| compound | space group | case | method | remark | result | experimental value |
|---|---|---|---|---|---|---|
| AuAlS₂ | R3̄m, No. 166 | - | r2SCAN+rVV10 | - | modulus of rigidity (G) 32.2 GPa; Young's modulus 86.3 GPa | - |
| RbZnAlP₂ | P6₃mc, No. 186 | temperature: 300 | r2SCAN | - | lattice thermal conductivity along the most conductive direction at 300 K (BTE, r2SCAN) 7.37 W/(m·K); lattice thermal conductivity along the least conductive direction at 300 K (r2SCAN) 1.88 W/(m·K); ratio of the largest to the smallest principal lattice thermal conductivity at 300 K calculated with r2SCAN 3.9; mean κ_lat at 300 K with no phonon–isotope scattering (r2SCAN phonon BTE) 5.62 W/(m·K); r2SCAN average phonon linewidth-to-frequency ratio at 300 K 1.6 %; Γ_4ph/Γ_total of heat-carrying phonons at 300 K (r2SCAN, BTE) 10 % | - |
| LuY₂O₄I | P4/mmm, No. 123 | - | HSE06 | - | heat of formation -3.24 eV per atom | - |
| ZrPtSb | F-43m | - | r2SCAN | - | heat of formation -0.85 eV per atom | - |
| zinc-blende ZnSe | - | biaxial ε∥ = +1%, (111) plane | PBEsol | without LO-TO splitting | maximum zone-center phonon frequency (no LO-TO splitting) 207 cm⁻¹ | unstrained ZnSe (zinc blende, F-43m): highest zone-centre phonon = 205 cm⁻¹ (powder, 300 K, Raman scattering) |
| Ruddlesden-Popper Ba₂PbO₄ | I4/mmm, No. 139 | - | r2SCAN | - | r2SCAN electronic dielectric constant 4.63 | - |
| L12 PdCu₃ | - | biaxial ε∥ = +0.8%, (001) plane | r2SCAN | - | ρλ along the c-axis 8.120 10⁻¹⁶ Ω m²; E(ε) − E(0) 0.741 meV per atom; average in-plane stress (σxx + σyy)/2 (tensile > 0) 1.161 GPa | - |
| CdCuF4 | I4/mcm | - | PBE | - | maximum spin magnetic moment on a single atom 0.706 μB | - |
| NbCl₃ | P6̄2m, No. 189 | - | rev-vdW-DF2 | - | calculated lowest direct bandgap 0.46 eV | - |
| LiYMo2O8 | P-1 | - | r2SCAN | - | ρ_calc 4.57 g/cm^3; energy above the convex hull of competing phases 6 meV per atom; cohesive energy Ec 5.91 eV per atom | LiYMo2O8 (scheelite, I41/a): density = 4.67 g/cm³ (single crystal) |
| MgNi₃B₂ | P6₄22, No. 181 | - | r2SCAN | - | magnetic moment 0.00 μB per atom | - |
| YBe₃Al₂ | Cmmm, No. 65 | - | r2SCAN | - | heat of formation -0.21 eV per atom | - |